Simulation summary

Within HSE, BaCa2I5Br (Cm) is found to have a computed energy band gap of 4.99 eV.
Within GGA-PBEsol, trigonal C₃NbSiW (P3m1) (biaxially strained by -1.6% in the (101̄0) plane) is found to have a computed energy band gap of 0.00 eV.
Within revTPSS, trigonal PtSe₈Sn₂Ta (P3m1) is found to have a computed energy band gap of 0.00 eV.
Within DFT-LDA, trigonal In₇Mg₂ (P3̄1m) is found to have a computed energy band gap of 0.00 eV.
Within HSE, rhombohedral CuLaPdZn (R3m) (biaxially strained by -3.6% in the (112̄0) plane) is found to have a computed energy band gap of 0.00 eV.
Within DFT-LDA, the hexagonal CoGa₃Ti₂(101̄0) surface (P6₃/mmc) (thickness t = 13.0 Å) is found to have a computed energy band gap of 0.00 eV.
Within HSE, orthorhombic Al₃Ni₅ (Cmmm) (biaxially strained by +1% in the (100) plane) is found to have a computed energy band gap of 0.00 eV.
Within r²SCAN, tetragonal AlCaLa₁₄ (P4/mmm) is found to have a computed energy band gap of 0.00 eV.
Within HSE, rhombohedral AgO₂Sc (R3̄m) is found to have a computed energy band gap of 2.77 eV. In experiments on it, the optical gap is 3.8 eV (powder, diffuse reflectance).
Within TPSS, K2PbBr4 (C2/m) is found to have a computed energy band gap of 3.06 eV.
B2 yttrium monoantimonide was studied in r2SCAN+rVV10, where its computed energy band gap equals 0.00 eV.
Within HSE, orthorhombic Ga₂MoO₁₀Se₂ (Pnma) is found to have a computed energy band gap of 4.95 eV.
Within r²SCAN, YLuV2Se8 (I-4) is found to have a computed energy band gap of 0.30 eV.
Within r²SCAN, the tetragonal Pt₄Si(100) surface (P4/nmm) (thickness t = 3.9 Å) is found to have a computed energy band gap of 0.00 eV.
Within HSE06+D3, trigonal HfI₆Ru (P3̄1m) (biaxially strained by -0.75% in the (0001) plane) is found to have a computed energy band gap of 2.35 eV.
orthorhombic Ba₂InSbSe₅ (Cmc2₁) (based on the r²SCAN-rVV10 crystal structure) was studied in PBEsol with ACBN0's U's, where its computed energy band gap equals 1.30 eV. Experiment gives it a band gap of 1.92 eV (powder).
Within HSE, Fr3OI (Pm-3m) is found to have a computed energy band gap of 0.93 eV.
orthorhombic AuO₂Rb (Cmcm) was studied in GW (G0W0 from r2SCAN), where its computed energy band gap equals 4.09 eV.
Within HSE, chalcopyrite CuInS2 (I-42d) is found to have a computed energy band gap of 1.20 eV. In experiments on it, the band gap is 1.55 eV (chalcopyrite, single crystal, optical absorption).
Within r²SCAN, monoclinic OSc₂Se₂ (C2/m) is found to have a computed energy band gap of 1.41 eV.
Within r²SCAN, SrMnS2 (P21/c) is found to have a computed energy band gap of 2.34 eV.
Ca3Ta3MoN8 (R-3m) was studied in r²SCAN, where its computed energy band gap equals 0.00 eV.
monoclinic C₁₀H₁₆N₁₀S₂Zn (C2/c) was studied in HSE, where its computed energy band gap equals 5.67 eV.
Within rSCAN, cubic copper(I) tetrathiophosphate (P4̄3m) (in the Cu₃PSe₄ lattice) is found to have a computed energy band gap of 0.00 eV.
Y8Ru2CoNi (P422) was studied in HSE, where its computed energy band gap equals 0.00 eV.
Within rSCAN, tetragonal BaLi₂Se₂ (I4/mmm) is found to have a computed energy band gap of 2.09 eV.
orthorhombic Br₄InLiNa₂ (Cmcm) was studied in r2SCAN+rVV10, where its computed energy band gap equals 3.75 eV.
Within WC, tetragonal Ag₂Au₅Zr (I4/mmm) (in the ZrPd₅Ag₂ lattice) is found to have a computed energy band gap of 0.00 eV.
rhombohedral Ba₂O₆SnZr (R3̄) was studied in DD-r2SCANH, where its computed energy band gap equals 7.01 eV. Experimentally, BaZr0.5Sn0.5O3 (alloy, Pm-3m) has a band gap of 4.2 eV (UV-vis diffuse reflectance at room temperature).
Within r²SCAN, tetragonal HfRh₂Zn (P4/mmm) is found to have a computed energy band gap of 0.00 eV.
rhombohedral F₆InSb (R3̄) was studied in GLLB-SC, where its computed energy band gap equals 5.08 eV.
Within r²SCAN, CaCo3P2 (C2/m) is found to have a computed energy band gap of 0.00 eV.